First-principles data

Crystal, Space group, System, lab value, Functional, Remark, Result
orthorhombic Au1 Sb1 Se1, Pca2_1, -, -, r2SCAN's bands fitted to HSE06's (with spin-orbit coupling), -, E_g used (HSE06+SOC) 0.69 eV
rutile tantalum dioxide, P4_2/mnm, -, -, DFT-r2SCAN, -, enthalpy of formation -2.81 eV per atom
orthorhombic Nb3 Si1 Te6, Pnma, -, "plasma energy = 1.18 eV (along a, 300 K, infrared conductivity)", r2SCAN+rVV10, -, "Drude plasma energy ħΩ_p 1.18 eV; RMS Fermi velocity 2.02 ×10⁵ m/s; ρ_0λ product 76.7 ×10⁻¹⁶ Ω m²; ω_p,min 1.02 eV; maximum plasma frequency 1.44 eV; electrical resistivity times electron mean free path (ρ·λ) for transport along the best axis 50.3 ×10⁻¹⁶ Ω m²"
K3NaFeCl6, C2/c, -, -, DFT-HSE06, -, maximum absolute local magnetic moment on Fe (atomic-sphere integration) 3.62 μB
Hf7TiO16, P1, (01-1) surface, -, r2SCAN+rVV10, may be polar, surface energy γ 1.74 J/m2
ZrO2, C2/m, "(010) surface, 7.4 Å film", ZrO2 (phase not stated): surface electron affinity = 2.4 eV, HISS+SOC, -, surface electron affinity 1.97 eV
tetragonal Pd6 Rh1 Ta1, I4/mmm, -, -, DFT-r2SCAN, "metallic, and in good metals electrons carry most of the heat", ratio of bulk to shear moduli (K/G) 2.52; longitudinal wave speed c_L 4.97 km/s; transverse speed of sound 2.53 km/s; Debye-averaged speed of sound 2.83 km/s; Debye characteristic temperature 343 K; minimum lattice thermal conductivity 0.92 W m-1 K-1
rhombohedral C1 Ge1 V2, R3m, -, -, DFT-PBEsol, -, enthalpy of formation -0.56 eV per atom
trigonal Cl6 Mn1 U1, P-31c, -, -, r2SCAN+U+rVV10 shifted to the HSE06 gap, -, zero-frequency electronic refractive index 1.78; ion-clamped dielectric constant 3.18; 589 nm refractive index 1.82; optical birefringence (λ → ∞) 0.052; double refraction for 589 nm light 0.060; Abbe no. 32
triclinic Ba2 Mo1 Nd1 O6, P-1, -, -, r2SCAN+U, 4f levels left out, convex hull distance ΔE_hull 4 meV/atom; density 6.47 g cm⁻³; net non-4f magnetic moment 0.00 μB per formula unit
rhombohedral Ge1 Ni3 Sc2, R-3m, -, -, DFT-r2SCAN, -, ε_2 at 3 eV excluding the intraband (Drude) term 12; ε_2 at 5 eV excluding the intraband (Drude) term 7.3
tetragonal Ag2 O4 Rb1 V1, I-42m, -, -, r2SCAN shifted to the HSE06 gap, -, n_o(589 nm) 2.14; refractive index at 589 nm for light polarized along c 2.16
HfMoSn2S8, C2/m, +1.5% biaxial strain in the (010) plane, -, DFT-r2SCAN, -, cell parameter a 12.80 Å; lattice parameter b 7.354 Å; cell parameter along the c axis 7.194 Å; density 4.505 g cm⁻³; mean distance to the closest neighbouring atom 2.491 Å; minimum first-shell distance around Sn 2.578 Å
hexagonal S1 Se1 Sn1 Zn1, P6_3mc, -, -, r2SCAN+rVV10, doubtful: two programs disagree under rev-vdW-DF2, cell parameter along the c axis 15.67 Å
TiTaRh, C2/m, -, -, DFT-r2SCAN, -, mean imaginary dielectric constant ε₂ due to interband transitions at wavelengths of 800 to 2500 nm 39
tetragonal In1 La4 Te3, I4/mmm, -, -, rMS-RPBEl, -, electronic DOS in a window of about ±0.2 eV centered on the Fermi energy 0.412 states/eV per atom
hexagonal Ba1 Mn1 S3, P6_3/mmc, -, -, DFT-r2SCAN, -, first-order pressure coefficient of the electronic gap -33.7 meV/GPa; theoretical volumetric deformation potential of the energy gap 1.64 eV; theoretical volume deformation potential of the minimum direct band gap 1.64 eV; slope of ln(magnetic moment) vs. ln(volume) 0.37; bulk modulus (K) 48.5 GPa
orthorhombic B2 Mn1 Mo2, Immm, -, -, r2SCAN+SOC, -, Mo orbital moment for magnetization along the a axis -0.004 μB; Mn orbital moment for magnetization along the a axis 0.038 μB; orbital moment per Mo atom (M ∥ c) -0.001 μB; orbital moment per Mn atom (M ∥ c) 0.029 μB
tetragonal As4 Cd2 Ge1 Si1, I-4, "V_As⁰ center, As-rich growth conditions", -, r2SCAN+rVV10, -, defect formation enthalpy ΔH_f 2.39 eV
orthorhombic Cu1 S5 Ti1 Y2, Cmc2_1, -, -, DFT-r2SCAN, -, first-order pressure coefficient of the electronic gap -13.3 meV/GPa; theoretical volumetric deformation potential of the energy gap 1.20 eV; theoretical volume deformation potential of the minimum direct band gap 1.04 eV; slope of ln(magnetic moment) vs. ln(volume) 0.75; bulk modulus (K) 90.1 GPa
tetragonal Ge1 Ni1 Pd1, P4/nmm, uniaxial [110] strain of +0.5%, -, DFT-r2SCAN, -, lowest zone-center optical phonon frequency (negative if imaginary) 97.99 cm^-1
alpha-manganese dioxide, -, -, -, r2SCAN+U, -, shear modulus 51 GPa; Young's modulus E 136 GPa
tetragonal Rb5 Se3, I4/m, -, -, DFT-HSE06, -, theoretical minimum direct band gap 1.82 eV; theoretical E_gap with SO coupling 1.65 eV
quartz (silicon dioxide), P3_221, Zr_Si-B_Si associate, -, DFT-HSE06, the host may rearrange around B_Si–Zr_Si(+1), "E_bind for p-type limit, E_F = E_v (positive if bound) 0.58 eV"
orthorhombic Hg1 S2 Zn1 (100), Pna2_1, -, -, r2SCAN+rVV10, -, surface energy γ 0.47 J/m2
tetragonal Ir2 Nd1 Si2, P4/nmm, -, -, DFT-r2SCAN, -, average volume per atom 17.2 Å^3/atom
orthorhombic Hf3 Ti2 Zn1, Cmmm, -, -, DFT-r2SCAN, -, average volume per atom 19.2 Å^3/atom
orthorhombic Pd1 V3, Cmmm, -, -, DFT-r2SCAN, -, reflectance dip wavelength 430 nm; reflectivity at the dip wavelength 56 %
B19 MoRh, -, -, -, PBEsol with the coupling to phonons, -, Sommerfeld constant γ 5.18 mJ/(mol K²)
cubic Bi1 Ni1 Se1, P2_13, -, -, DFT-r2SCAN, -, mean coefficient of linear thermal expansion at 100 K 8.9 10⁻⁶/K; mean coefficient of linear thermal expansion at 200 K 11.7 10⁻⁶/K; mean coefficient of linear thermal expansion at room temperature 12.3 10⁻⁶/K; mean coefficient of linear thermal expansion at 400 K 12.6 10⁻⁶/K; mean coefficient of linear thermal expansion at 500 K 12.8 10⁻⁶/K; mean coefficient of linear thermal expansion at 700 K 13.0 10⁻⁶/K
B8 barium monoxide, -, -1% isotropic strain within the (10-10) plane, "unstrained BaO (NaCl type, Fm-3m): smallest direct gap = 3.98 eV (single crystal, 2 K, direct gap at X point)", r2SCAN+D4, -, theoretical smallest direct gap 2.887 eV
cubic Al1 C1 Dy3, Pm-3m, -, -, DFT-r2SCAN, -, dysprosium 5d occupation number per atom 1.9; centroid of the occupied Dy 5d PDOS (E_F = 0) -1.71 eV; aluminum 3p occupation number per atom 2.6; centroid of the occupied Al 3p PDOS (E_F = 0) -0.98 eV; carbon 2p occupation number per atom 3.3; centroid of the occupied C 2p PDOS (E_F = 0) -1.83 eV